First-principles data

Ta₂VSiC in Cmcm, no. 63 was studied in r²SCAN, from the optical spectrum, where its intraband plasma energy ħω_p equals 3.80 eV.
MgCuO₂ in Pm, no. 6 was studied in PBE, where its electronic density of states near the Fermi level (within about 0.4 eV) equals 0.632 states/eV per atom, its spin polarisation near the Fermi level equals -41.09 % and its maximum spin magnetic moment on a single atom equals 0.585 μ_B.
Within PBEsol, InAlP2 in P3m1 (-1.6% biaxial strain in the (0001) plane) is found to have a bulk elastic modulus of 83 GPa.
RbKSn₈P₆O₂₄ in R3, no. 146 was studied in HSE06 (remark: doubtful: it includes the strain energy of another functional's geometry), where its ΔE_mix vs. R3c KSn₄P₃O₁₂ and R3c RbSn₄P₃O₁₂ equals 0.754 meV per atom.
Within LDA, CaMg₂Sb₂ in P-3m1, no. 164 is found to have a calculated direct band gap of 1.310 eV.
BaPb2F6 in Immm was studied in r²SCAN, where its static dielectric constant ε_0 equals 27.3.
Cs₂CrF₅ in P4/mmm, no. 123 was studied in r²SCAN+U, where its calculated minimum direct band gap equals 3.25 eV.
Cu in Fm-3m was studied in r²SCAN, where its atomic volume equals 11.4 Å^3/atom. When it is measured, the volume is 11.81 Å³/atom (diffraction).
SrCa₂Sc₆O₁₂ in P-3, no. 147 was studied in HSE06, where its ΔE_f equals -3.49 eV/atom.
AuIn2 in Fm-3m was studied in PBEsol, where its lattice parameter along the a axis equals 6.544 Å, its calculated density equals 10.11 g/cm3 and its mean nearest-neighbor separation equals 2.834 Å. As measured, it has a = 6.519 Å (CaF2 type) and a density of 10.3 g/cm³.
Within PBE, ScPt in Pm-3m, no. 221 (on the lattice of ScRu) is found to have an electronic density of states near the Fermi level (within about 0.2 eV) of 0.594 states/eV per atom and a mean Fermi velocity ⟨v_F⟩ of 7.518 10⁵ m/s.
Within PBE+D4, InAgS in Pmmm, no. 47 (at 15 GPa) is found to have an electronic density of states near the Fermi level (within about 0.4 eV) of 0.324 states/eV per atom.
SrMg₄Si in Cmcm, no. 63 was studied in r²SCAN, where its electrical resistivity at 300 K equals 17.7 uOhm cm.
Lu₂(CN₂)₃ in R32, no. 155 was studied in r²SCAN+rVV10, where its bulk elastic modulus equals 91 GPa.
Within PET-OMat-S (machine-learned potential), HfNiSi in F-43m is found to have a bulk elastic modulus of 160 GPa.
Hg₂GeO₄ in C2/c, no. 15 was studied in r²SCAN, where its ΔE_f equals -0.98 eV/atom.